DFT results

[HSE06] RbNa2BO3 in No. 59, nitrogen dopant on an oxygen site, 4f site at (0.54, 0.25, 0.66) (remark: further charges may be stable): ε(0/-) − E_v = 3.12 eV, E_c − ε(0/-) = 1.73 eV
[r2SCAN+rVV10] K4Re2OCl10 in No. 139: electron effective mass m* = 21.00 m₀
[r2SCAN+rVV10] Sn4BiSb in Pmmm: average Bader volume of Sn = 27.7 Å^3, average Bader volume of Bi = 30.6 Å^3, average Bader volume of Sb = 29.2 Å^3
[r2SCAN+rVV10] AsSe2 in No. 5: d_NN(Se–Se) = 2.34 Å, minimum arsenic–selenium bond distance d_min = 2.40 Å
[r2SCAN] Zn2Ti3O8 in No. 64: electronic part of the relative permittivity at the r²SCAN level = 4.95
[r2SCAN+rVV10] linarite (PbCu(SO4)(OH)2): elastic constant C11 = 88.1 GPa, elastic constant C12 = 25.5 GPa, elastic constant C13 = 30.5 GPa, elastic constant C22 = 112 GPa, elastic constant C23 = 35.7 GPa, elastic constant C33 = 90.9 GPa
[r2SCAN+U] LaMnF5 in C2/c: largest on-site spin moment (sphere-integrated) = 4.21 μ_B, average spin splitting in the highest 1 eV of occupied states = 0.005 eV, average spin splitting in the lowest 1 eV of unoccupied states = 0.002 eV, ΔE (lowest non-altermagnetic order minus lowest altermagnetic order) = -0.1 meV per magnetic atom
[r2SCAN] In5GaS8 in No. 82, at a pressure of 6 GPa: lowest zone-center optical phonon frequency (negative if imaginary) = -78.18 cm-1
[r2SCAN+U] CaCu2O4 in I41/a: B_0 = 131 GPa
[r2SCAN] Sc2ZrRu2 in No. 65: formation enthalpy = -0.52 eV/atom
[r2SCAN+rVV10 shifted to the HSE06 gap] CaAg2(CO3)2 in No. 147: ordinary index n_o at 589 nm (E ⊥ c) = 1.81, index of refraction for c-polarized light (589 nm) = 1.68
[r2SCAN] Nb3Se in No. 223: volume = 17.0 A^3/atom
[r2SCAN] YPd15Sb4 in No. 123: reflectance at a wavelength of 450 nm = 57 %, reflectance at a wavelength of 550 nm = 61 %, reflectance at a wavelength of 633 nm = 63 %, reflectance at a wavelength of 650 nm = 63 %
[r2SCAN with HSE06 band edges] zinc-blende GeSi, aluminum dopant on a germanium site, in the growth limit that most favours this defect: formation energy at the VBM for charge state 0 = 1.04 eV, formation energy at the VBM for charge state -1 = 1.07 eV
[r2SCAN+rVV10] amorphous C57Si32H11 at 2.362 g/cm³ (remark: a learned potential made the glass): harmonic c_V at 500 K = 1.12 J g⁻¹ K⁻¹, harmonic c_V at 600 K = 1.21 J g⁻¹ K⁻¹
[r2SCAN+U] atacamite Cu2(OH)3Cl: volume = 10.5 A^3/atom; vs observed: volume = 10.49 Å³/atom (diffraction)